Calculated properties

Crystal; Space group; Case; expt.; Functional; Volume [A^3/atom]
Al10As4S9; P6_3, hexagonal; -; -; r2SCAN+rVV10; 22
MgGeBi2; R3m; -; -; r2SCAN+rVV10; 29
YIn2AlN4; I-4, tetragonal; -; -; PET-OMAD-S (machine-learned potential); 15
Zn3TeS2; I212121; -; -; PET-OMat-S (machine-learned potential); 21
CrO(PO4); Cc; -; -; r2SCAN+U; 13
Rh2ZnPdBi8; I4/mmm; -; -; DFT (r2SCAN); 26
Ag3Sb; Pmmn; -; volume = 19.03 Å³/atom (diffraction); hybrid DFT (HSE06); 20
Cs2Hg2PtBr8; C2/m, monoclinic; -; -; r2SCAN+rVV10; 33
Cu2MnAl Heusler alloy; Fm-3m; -; volume = 13.17 Å³/atom (diffraction); PET-OMATPES (a learned potential that was trained on r2SCAN), at its own relaxed structure and not DFT's; 13
CaLaSe2; P4/mmm, tetragonal; -; -; DFT (PBEsol); 26
Na2PdO2; Cmc2_1, orthorhombic; -; -; DFT (r2SCAN); 13
Sr(XeF2)3(PF6)2; C2/m, monoclinic; -; -; r2SCAN+rVV10; 16
Mg2NiPt; Fm-3m, cubic; -; -; DFT (r2SCAN); 15
SrPbCu4O6; C2/m, monoclinic; uniaxial strain ∥ [100]: -1.5%; -; SevenNet-0 (machine-learned potential); 14
MgAg2MnO4; P2/m; -; -; DFT (PBEsol); 12
CaY2PuN4; P2/m, monoclinic; -; -; DFT (r2SCAN); 15
IrPdCuGa; F-43m; +2% biaxial strain in the (001) plane; -; DFT (r2SCAN); 14
Ag3Cu; I4/mmm, tetragonal; -; -; DFT (LDA); 15
Tl6I5F; C2/m; -; -; r2SCAN+rVV10; 37
Fe3Pt5CoNi; Pm; -; -; PET-OMat-S (machine-learned potential); 13
wolframite-type MgMoO4; -; under biaxial strain of -3.6% in the (001) plane; unstrained MgMoO4 (C2/m): volume = 13.23 Å³/atom (293 K, diffraction); DFT (PBEsol); 10
HfPtCuZn; F-43m, cubic; -; -; DFT (r2SCAN); 15
Ba2AlNbO6; Fm-3m, cubic; -; -; DFT (LDA); 12
Hf2GaSb3; P-4m2; at 6 GPa; -; vdW-DF3-opt2; 21
K2CdBr2Cl2; Ama2; -; -; r2SCAN+rVV10; 32
Pd3Ni3Ag2AuSn6; R3, rhombohedral; -; -; HSEsol; 17
Li23PdTe12; P-4m2, tetragonal; -; -; DFT (r2SCAN); 23
Na2ZnPtO4; P2/m, monoclinic; -; -; DFT (r2SCAN); 11
Pt2S3; R-3m, rhombohedral; -; -; r2SCAN+rVV10; 18
In4TeSe2S; Pm, monoclinic; -; -; DFT (LDA); 29
La5Sn2OSe; P4/mmm; -; -; r2SCAN+rVV10; 30
SnGe; F-43m, cubic; -; -; TM; 28